How well do first-principles methods describe permingeatite (Cu3SbSe4)?

Lattice thermal conductivity at 300 K. Calculations give 4.7 W/(m K) with r²SCAN, 3.708 W/(m K) with PET-OMAD-S (machine-learned potential) and 4.934 W/(m K) with GGA-PBEsol. In the lab it is 3.11 W/(m K) (thermal conductivity, polycrystal, 300 K, laser flash), 2.91 W/(m K) (thermal conductivity, polycrystal, 300 K) and 3 W/(m K) (thermal conductivity, stannite type, 298 K).

Formation energy. Calculations give -0.231 eV/atom with r2SCAN, corrected for spin-orbit coupling, -0.29 eV/atom with PBE0, -0.154 eV/atom with GGA-PBEsol, -0.151 eV/atom with rVV10, -0.222 eV/atom with vdW-DF2, -0.157 eV/atom with DFT-LDA, -0.284 eV/atom with HSE, -0.048 eV/atom with revPBE+D3, -0.181 eV/atom with GGA-PBE, -0.205 eV/atom with r2SCAN+D3, -0.281 eV/atom with HSEsol, -0.153 eV/atom with vdW-DF3-opt2, -0.152 eV/atom with revPBE and -0.233 eV/atom with r²SCAN. Experiment gives -178 kJ/mol, or -0.231 eV per atom (formation enthalpy, at 298 K, by electromotive force measurements) and -178.6 kJ/mol, or -0.2314 eV/atom (formation enthalpy, 298 K, EMF).

Heat capacity at 300 K. Calculations give 196 J/(K mol Cu3SbSe4) with r2SCAN, quasi-harmonic to first order, at constant pressure, with the electrons' part, if any and 196 J/(K mol Cu3SbSe4) with r²SCAN. In the lab it is 201 J/(mol K) (heat capacity, 298 K).

Density. Calculations give 5.573 g/cm³ with GGA-PBE, 5.76 g/cm³ with r²SCAN, 5.85 g/cm³ with r2SCAN+rVV10, 5.875 g/cm³ with GGA-PBEsol and 5.68 g/cm³ with HSE. Experiment gives 6 g/cm³ (298 K, pycnometric).

Lattice constant c. Calculations give 11.25 Å with vdW-DF-cx, 11.21 Å with AM05, 11.55 Å with RPBE, 11.19 Å with OFR2, 11.34 Å with HSE, 11.41 Å with GGA-PBE, 11.14 Å with revPBE+D3, 11.29 Å with r²SCAN, 11.54 Å with LAK, 11.34 Å with rev-vdW-DF2, 11.23 Å with MS2, 11.2 Å with GGA-PBEsol, 11.05 Å with DFT-LDA and 11.34 Å with PBE0. In the lab it is 11.256 Å (tetragonal), 11.23 Å (permingeatite, natural mineral, minor As on Sb site) and 11.24 Å (polycrystal, 97.8% dense, powder XRD).

Poisson's ratio. Calculations give 0.344 with GGA-PBE, 0.34 with r²SCAN, 0.359 with GGA-PBEsol, 0.283 with B3LYP, 0.307 with r2SCAN0, 0.362 with vdW-DF3-opt2, 0.311 with LAK, 0.31 with PBE0, 0.347 with AM05, 0.373 with revPBE+D3, 0.361 with rVV10, 0.338 with BEEF-vdW, 0.362 with DFT-LDA and 0.306 with HSE. In the lab it is 0.3 (polycrystal, 96.6% dense, 295 K, from measured sound velocities).

Lattice constant a. Calculations give 5.725 Å with optB88-vdW, 5.689 Å with HSE, 5.64 Å with r2SCAN+D4, 5.646 Å with PBE+D3, 5.729 Å with GGA-PBE, 5.775 Å with LAK, 5.568 Å with DFT-LDA, 5.629 Å with r2SCAN+D3, 5.782 Å with revPBE, 5.612 Å with HSEsol, 5.664 Å with r²SCAN, 5.629 Å with GGA-PBEsol, 5.649 Å with MS2 and 5.685 Å with PBE0. Experiment gives 5.654 Å (298 K), 5.661 Å and 5.631 Å (permingeatite, natural mineral, minor As on Sb site).

Longitudinal speed of sound. Calculations give 4.1 km/s with r²SCAN and 4.13 km/s with r2SCAN+rVV10, from the elastic constants. Experiment gives 3.976 km/s (polycrystal, 96.6% dense, 295 K, sound velocity measurement) and 3 km/s (298 K, ultrasound).

Band gap. Calculations give 0.00 eV with SG4, 0.00 eV with DFT-LDA, 0.00 eV with HSE, 0.89 eV with PBE0, 0.00 eV with WC, 0.00 eV with rSCAN, 0.00 eV with optB86b-vdW, 0.00 eV with r²SCAN, 1.13 eV with r2SCAN0, 0.43 eV with B3LYP, 0.00 eV with r2SCANh, 0.00 eV with GGA-PBE, 0.00 eV with SCAN and 0.21 eV with HSEsol. Measurements give 0.31 eV, 0.3 eV (direct, approximate) and 0.32 eV.

Debye temperature. Calculations give 240 K with r²SCAN and 235 K with r2SCAN+rVV10, from the elastic constants. Experiment gives 238 K (polycrystal, 96.6% dense, from elastic constants, from sound velocities measured at room temperature).